- ordered Rb₁.₅Li₀.₅PuSe₃ in C2/m: r²SCAN+rVV10 Pu magnetic moment 4.25 μB
- PuInCdBr₆ in P3̄1c: r²SCAN+rVV10 Pu magnetic moment 4.81 μB
- AgPd₉Fe₂ in P4/mmm: r2SCAN meta-GGA Fe magnetic moment 3.55 μB
- Li2CeCoF8 in Cmmm: r²SCAN+U Co magnetic moment 2.61 μB
- PdAg₃F₈ in R3̄m: r2SCAN meta-GGA Ag magnetic moment 0.22 μB
- NpHCl₅ in C2/c: r²SCAN+rVV10 Np magnetic moment 2.82 μB
- Fe4Ge in P-1: r2SCAN meta-GGA Ge magnetic moment -0.08 μB
- Ba₄SbP₂ in I4̄2d: r²SCAN+rVV10 Sb magnetic moment 0.14 μB, P magnetic moment 0.12 μB
- GaAuHf₆ in Pm3̄: r2SCAN meta-GGA Hf magnetic moment 0.03 μB
- AlZnTi₄O₂ in P6̄m2: r2SCAN meta-GGA Zn magnetic moment 0.03 μB, O magnetic moment 0.03 μB
- PdUSe3 in Pnma: r2SCAN meta-GGA U magnetic moment 2.02 μB
- Re₂YBa₄O₁₂ in R3̄m: r2SCAN meta-GGA Re magnetic moment 0.21 μB
- BiZn₂La₅ in I4/mcm: r2SCAN meta-GGA Zn magnetic moment 0.06 μB
- Fe₂CaRbCl₈ in C2/m: r²SCAN+U+rVV10 Fe magnetic moment 3.72 μB
- Rb2Pa2PuSe6 in C2/m: r²SCAN+rVV10 Pa magnetic moment 1.12 μB, Pu magnetic moment 5.14 μB
- LiPuAsO in P4/nmm: r2SCAN meta-GGA Pu magnetic moment 3.87 μB, As magnetic moment -0.18 μB, O magnetic moment -0.06 μB
- Ba2YReO6 in Fm-3m: r2SCAN meta-GGA Re magnetic moment 0.92 μB, O magnetic moment 0.03 μB [experiment: ordered moment = 0.47 μB (powder, for Re, 6 K, elastic neutron scattering)]
- ordered PuBr₀.₅Cl₂.₅ in Pm: r²SCAN+U Br magnetic moment -0.03 μB
- Cu₂TlK₂Cl₆ in C2/m: r²SCAN+U+rVV10 Cu magnetic moment 0.30 μB
- VGaO₃ in P6₃/mmc: r²SCAN+U V magnetic moment 1.62 μB
- Rb3Mn2O8 in R-3m: r²SCAN+U Mn magnetic moment 0.49 μB
- K3CeSb2Te6 in C2/m: r²SCAN+rVV10 Ce magnetic moment 1.05 μB
- WFe2Ni in I-4m2: r2SCAN meta-GGA W magnetic moment -0.46 μB, Ni magnetic moment -0.20 μB
- 1T-vanadium(IV) selenide: r²SCAN+rVV10 V magnetic moment 1.23 μB, Se magnetic moment -0.13 μB
- Zn₄Ni₁₅Fe in P4/mmm: r2SCAN meta-GGA Fe magnetic moment 3.14 μB
- PtBa₂Li₂O₆ in R3̄m: r2SCAN meta-GGA Pt magnetic moment 0.61 μB, O magnetic moment 0.17 μB
- Co₃MnGe₂ in P3̄m1: r2SCAN meta-GGA Mn magnetic moment 3.33 μB
- VF4 in C2/c: r²SCAN+U+rVV10 V magnetic moment 0.74 μB
- PdRhFe₂ in P4/mmm: r2SCAN meta-GGA Fe magnetic moment 3.38 μB, Rh magnetic moment 0.96 μB, Pd magnetic moment 0.39 μB
- USr₂Rb₃O₆ in C2/m: r²SCAN+U U magnetic moment 0.91 μB
- Na2CaWF8 in Pmmm: r²SCAN+U W magnetic moment 1.04 μB
- AmHgCsSe₃ in Cmcm: r²SCAN+rVV10 Am magnetic moment 6.04 μB